In the gas phase, lanthanum has a first ionisation energy of 5.58 eV as a free atom.

In the gas phase, cerium has a first ionisation energy of 5.54 eV as a free atom.